{"formula": "Zn2TiMg", "sg": "P4/mmm", "case": "(111) surface, Zn2TiMg termination above Zn2TiMg", "xc": "r²SCAN", "out-of-plane displacement of outer titanium atoms (positive away from the slab centre) [Å]": -0.20, "out-of-plane displacement of outer zinc atoms (positive away from the slab centre) [Å]": -0.01, "out-of-plane displacement of outer magnesium atoms (positive away from the slab centre) [Å]": 0.31}
{"formula": "ordered Mg0.75Zn0.25O", "sg": "Cm", "case": "Li_Mg", "xc": "the study of a defect (r2SCAN, against HSE06's band edges, with one trapped carrier's self-interaction removed)", "defect formation energy at mid-gap under the most favorable growth conditions [eV]": -0.77}
{"formula": "Rb2K2Au2O", "sg": "Immm", "xc": "r2SCAN + SOC", "spin splitting of the valence band [meV]": 0.00, "spin-splitting parameter α of the valence band [eV Å]": 0.00, "conduction-electron spin splitting [meV]": 0.00, "conduction-band spin-splitting coefficient α [eV Å]": 0.00}
{"formula": "TaHo2LaO7", "sg": "Cmcm", "xc": "r²SCAN", "remark": "4f levels left out", "E_above_hull [meV per atom]": 0.0, "ρ_calc [g/cm3]": 8.45, "E_form (SOC) [eV/atom]": -3.737}
{"formula": "ordered Sr0.5Ca0.5Bi", "sg": "P4/mmm", "xc": "r2SCAN+rVV10", "cell volume per atom [Å3/atom]": 32}
{"formula": "Nb2ScYO8", "sg": "P2", "xc": "r2SCAN+D3(BJ)", "cell volume per atom [Å3/atom]": 12}
{"formula": "CuRu4Ta3", "sg": "Pmmm", "xc": "r²SCAN", "incompressibility [GPa]": 260}
{"formula": "ordered Hf0.5Zr0.5O2", "sg": "Pc", "case": "Mg_Hf–W_Hf, an ordered alloy", "xc": "HSE06", "remark": "the host may rearrange around Mg_Hf(0)", "pairing energy for neutral defects (energy released on pairing) [eV]": 5.28}
{"formula": "α-Si3N4", "sg": "P31c", "case": "N vacancy, site 2a at 0 0 0.29, in the growth that favours it most", "xc": "r2SCAN with HSE06 band edges", "midgap formation energy [eV]": 3.46}
{"formula": "Lu2Ba3Se6", "sg": "I4/mmm", "xc": "r²SCAN", "conduction-band effective mass [m₀]": 0.84}
{"formula": "ZnNa2Ge2S6", "sg": "Cc", "lab value": "volume = 22.68 Å³/atom (293 K, diffraction)", "xc": "revPBE+D3", "cell volume per atom [Å3/atom]": 22}
{"formula": "PdNiMg2", "sg": "P4/mmm", "xc": "r²SCAN", "Ni 3d contribution to N(E_F) in states per eV per Ni atom": 0.34, "Pd 4d contribution to N(E_F) in states per eV per Pd atom": 0.18}
{"formula": "F-43m GaAs(110) on R-3m CaCN2(11-20), fit 2", "xc": "r2SCAN+rVV10 with HSE06 band edges", "valence-band offset (GaAs minus CaCN2) [eV]": 1.96, "conduction-band offset (GaAs minus CaCN2) [eV]": -1.59}
{"formula": "Bi4Ba5", "sg": "Cmce", "xc": "HSE06", "calculated E_g [eV]": 0.5}
{"formula": "Sc2NiPt3Si4", "sg": "P-4m2", "xc": "r²SCAN", "Si 3p orbital occupancy per atom": 3.0, "centroid of the occupied Si 3p PDOS (E_F = 0) [eV]": -4.38}
{"formula": "TiW4C5", "sg": "P-6m2", "xc": "r²SCAN", "cell volume per atom [Å3/atom]": 10}